Calculated properties

Crystal  Space group  System  observed  Method  Result
ScZrPt2Sn2  R3m  -  -  r2SCAN meta-GGA  hull distance 9 meV/atom; E_coh per atom 5.72 eV atom⁻¹; DOS at the Fermi level 0.53 per eV per atom; γ_band 7.50 mJ/(mol K²); mass per unit volume 9.76 g/cm3; heat of formation with spin-orbit effects included -1.118 eV atom⁻¹
Ti2Nb2CN3(110) surface  P4mm  8.7 Å thin film  -  PBEsol+DMFT  γel 8.664 mJ/(mol K²)
WNi2  Cmcm  -  -  PBEsol+DMFT  γel 3.231 mJ/(mol K²)
Zr4VMo5Ir2  Amm2  shear strain of +3.6% between the [100] and [001] directions  -  PBEsol+DMFT  γel 26.10 mJ/(mol K²)
SrEuZnN2  I4mm  -  -  r2SCAN meta-GGA  hull distance 30 meV/atom; E_coh per atom 3.80 eV atom⁻¹; DOS at the Fermi level 0.44 per eV per atom; γ_band 5.20 mJ/(mol K²); mass per unit volume 6.15 g/cm3
alpha-MnAs  P63/mmc  -  Sommerfeld coefficient = 7.96 mJ/(mol K²) (below 8 K, from the heat capacity, on a polycrystal), density = 6.17 g/cm³ (powder, 293 K)  r2SCAN meta-GGA  hull distance 0.0 meV/atom; E_coh per atom 3.50 eV atom⁻¹; DOS at the Fermi level 0.40 per eV per atom; γ_band 1.86 mJ/(mol K²); mass per unit volume 6.22 g/cm3
ScRhZn11  C2/m  -  -  r2SCAN meta-GGA  hull distance 43 meV/atom; E_coh per atom 2.22 eV atom⁻¹; DOS at the Fermi level 0.34 per eV per atom; γ_band 10.3 mJ/(mol K²); mass per unit volume 7.50 g/cm3
rutile SnO2  P4_2/mnm  -  heat capacity = 53.2 J/(mol K) (298.15 K)  r2SCAN meta-GGA  CV,m at 50 K 6.3 J/(mol K); CV,m at 100 K 21.0 J/(mol K); CV,m at 200 K 42.6 J/(mol K); CV,m at 298 K 55.2 J/(mol K); CV,m at 600 K 68.7 J/(mol K); CV,m at 1000 K 72.6 J/(mol K)
Ag5AuTe6  C2/m  -  -  r2SCAN+rVV10  hull distance 53 meV/atom; E_coh per atom 2.92 eV atom⁻¹; DOS at the Fermi level 0.44 per eV per atom; γ_band 12.5 mJ/(mol K²); mass per unit volume 8.55 g/cm3; heat of formation with spin-orbit effects included -0.024 eV atom⁻¹
Ag3Zn4Ga  P4/mmm  -  -  r2SCAN meta-GGA  hull distance 65 meV/atom; E_coh per atom 2.15 eV atom⁻¹; DOS at the Fermi level 0.31 per eV per atom; γ_band 5.76 mJ/(mol K²); mass per unit volume 8.67 g/cm3
Ta2Co3Ge  P6_3/mmc  -  -  r2SCAN meta-GGA  hull distance 77 meV/atom; E_coh per atom 5.89 eV atom⁻¹; DOS at the Fermi level 0.89 per eV per atom; γ_band 12.60 mJ/(mol K²); mass per unit volume 13.07 g/cm3; heat of formation with spin-orbit effects included -0.233 eV atom⁻¹
V4GaGeC2  P-6m2  -  -  r2SCAN meta-GGA  hull distance 2 meV/atom; E_coh per atom 5.64 eV atom⁻¹; DOS at the Fermi level 0.43 per eV per atom; γ_band 8.08 mJ/(mol K²); mass per unit volume 6.54 g/cm3
PdNiO2  R-3m  (0001) biaxial strain, ε = +0.5%  -  PBEsol+DMFT  γel 27.036 mJ/(mol K²)
ScFeSi  Pnma  -  -  r2SCAN meta-GGA  CV,m at 50 K 9.0 J/(mol K); CV,m at 100 K 33.0 J/(mol K); CV,m at 200 K 57.9 J/(mol K); CV,m at 298 K 66.3 J/(mol K); CV,m at 600 K 72.6 J/(mol K); CV,m at 1000 K 74.1 J/(mol K)
LuFeBr  P-3m1  -  -  r2SCAN+rVV10  hull distance 42 meV/atom; E_coh per atom 4.57 eV atom⁻¹; DOS at the Fermi level 0.37 per eV per atom; γ_band 2.58 mJ/(mol K²); mass per unit volume 7.68 g/cm3
La3Pd3In2Sn  Amm2  -  -  r2SCAN meta-GGA  hull distance 0.0 meV/atom; E_coh per atom 4.50 eV atom⁻¹; DOS at the Fermi level 0.64 per eV per atom; γ_band 13.59 mJ/(mol K²); mass per unit volume 8.31 g/cm3; heat of formation with spin-orbit effects included -0.925 eV atom⁻¹